ordered Si0.5Ge0.1Sn0.4 (space group R3m, rhombohedral) | DFT-PBEsol | formation energy per atom 0.11 eV atom⁻¹
TlKCl2 (space group Fm-3m, cubic) | DFT-HSE06 | formation energy per atom -1.50 eV atom⁻¹
GaRuO4 (space group P2/c) | DFT-r2SCAN | formation energy per atom -1.45 eV atom⁻¹
tetragonal InTlTe2 | r2SCAN+rVV10 | formation energy per atom -0.48 eV atom⁻¹
Cu2Pd6B (space group Fm-3m, cubic) | mBEEF | formation energy per atom -0.18 eV atom⁻¹
ZnBa3Sb2O9 (space group P6_3/mmc, hexagonal) | revPBE | formation energy per atom -1.89 eV atom⁻¹
NiW3 (space group Fm-3m) | PET-OMat-S (machine-learned potential) | formation energy per atom 0.26 eV atom⁻¹
V3Na2SeS6 (space group Amm2, orthorhombic) | DFT-r2SCAN | formation energy per atom -1.12 eV atom⁻¹
TbTe (space group Fm-3m) | r2SCAN+rVV10 | formation energy per atom -1.56 eV atom⁻¹; vs lab value: formation enthalpy -340 kJ/mol (powder, 298 K, EMF of concentration cells)
WNb2HfC4 (space group R3m, rhombohedral) | DFT-r2SCAN | formation energy per atom -0.61 eV atom⁻¹
alpha-LiIO3 | revPBE | formation energy per atom -0.79 eV atom⁻¹; vs lab value: formation enthalpy -120.31 kcal/mol, or -1.0434 eV/atom (298 K)
Cd10AgLa (space group I4_1/amd, tetragonal) | DFT-r2SCAN | formation energy per atom -0.18 eV atom⁻¹
AuAs2 (space group Pa-3) | DFT-r2SCAN | formation energy per atom 0.00 eV atom⁻¹
ordered Mg0.2Cd0.8Se0.8S0.2 (space group P1, triclinic) | DFT-r2SCAN | formation energy per atom -0.92 eV atom⁻¹
Ga2La8Ge (space group C2/m, monoclinic) | DFT-r2SCAN | formation energy per atom -0.42 eV atom⁻¹
chalcopyrite BeSiN2 (space group I-42d, tetragonal) | DFT-r2SCAN | formation energy per atom -1.40 eV atom⁻¹
CrNiCuS4 (space group I222, orthorhombic) | DFT-r2SCAN (remark: doubtful: it includes the strain energy of another functional's geometry) | formation energy per atom -0.49 eV atom⁻¹
ordered RuNiGe0.5Si0.5 (space group P4mm, tetragonal) | PET-OMat-S (machine-learned potential) | formation energy per atom -0.24 eV atom⁻¹
Ba3Nb2O8 (space group C2/c) | DFT-r2SCAN | formation energy per atom -3.17 eV atom⁻¹
Cd2Hg2STe3 (space group Cm) | r2SCAN+D3(BJ) (remark: doubtful: it includes the strain energy of another functional's geometry) | formation energy per atom -0.36 eV atom⁻¹
ordered Ba2SbAs0.5P0.5Sn (space group Pm, monoclinic), periodic 1/1 multilayer | optPBE-vdW | formation energy per atom -0.88 eV atom⁻¹
C12H8Eu2N4O14 (space group C2/c, monoclinic) | r2SCAN+rVV10 | formation energy per atom -1.07 eV atom⁻¹
Be2MgBr6 (space group C2/c, monoclinic) | r2SCAN+rVV10 | formation energy per atom -1.28 eV atom⁻¹
HfRuSn (space group P-62m) | DFT-r2SCAN | formation energy per atom -0.55 eV atom⁻¹